Al4P2AsSb in R3m, +1.5% biaxial strain in the (0001) plane; PBEsol; volume: 24 Å³ per atom
Ag₇Al in Fmmm, #69; r²SCAN; volume: 17 Å³ per atom
Ag₆S₂F₃ in P-1, #2; r²SCAN; volume: 17 Å³ per atom
AgCuAl₂Se₄ in I-42m, #121; r²SCAN; volume: 23 Å³ per atom
MnCo₂PdNi₄ in Pmmm, #47; LDA (remark: doubtful); volume: 11 Å³ per atom
Ba4Cu in Pm-3m; r²SCAN; volume: 56 Å³ per atom
Na2CdSnS4 in I-4; LDA; volume: 25 Å³ per atom
CrIr₂MoO₁₀ in P1, #1; r²SCAN; volume: 11 Å³ per atom
CsTaB2O6 in Pmn21; HSE06+D3; volume: 14 Å³ per atom [experiment: volume 14.41 Å³/atom (diffraction)]
GaTeCl in Pnnm, #58; HSE06+D3; volume: 28 Å³ per atom [experiment: volume 28.80 Å³/atom (diffraction)]
AlBAs₂ in P-4m2, #115, -1% isotropic strain within the (001) plane; r²SCAN; volume: 18 Å³ per atom
Ba₂CuZn in P6₃/mmc, #194; r²SCAN; volume: 38 Å³ per atom
Ag₂In₂TeSe₃ in C2, #5; r²SCAN; volume: 29 Å³ per atom
TlNi2Te2 in I4/mmm; r²SCAN; volume: 23 Å³ per atom
TaMo2 in Cmme; r²SCAN; volume: 16 Å³ per atom
TaV3Te8 in P-6m2; r²SCAN+rVV10; volume: 26 Å³ per atom
Ca3Pd7Ge4 in C2/m; r²SCAN; volume: 18 Å³ per atom
zirconium dodecaboride in Fm-3m, #225, +2.4% isotropic strain within the (111) plane; CHGNet 0.3.0 (machine-learned potential); volume: 8 Å³ per atom [experiment: unstrained ZrB12 (Fm-3m): volume 7.81 Å³/atom (140 K, diffraction)]
SmAgAuGa₂ in P4/nmm, #129; r²SCAN; volume: 21 Å³ per atom
thorium tritelluride in Cmcm, #63; r²SCAN+rVV10; volume: 36 Å³ per atom
NaIn₄Bi₃ in P-3m1, #164; r²SCAN+rVV10; volume: 35 Å³ per atom
AgCd₂GaSe₄ in Cm, #8, +1% isotropic strain within the (010) plane; BLYP; volume: 30 Å³ per atom
C₁₈H₁₂F₄ in P-1, #2; HSE06+D3; volume: 10 Å³ per atom [experiment: volume 10.41 Å³/atom (183 K, diffraction)]
Sc₆Pt₅Ge in P2/m, #10; r²SCAN; volume: 18 Å³ per atom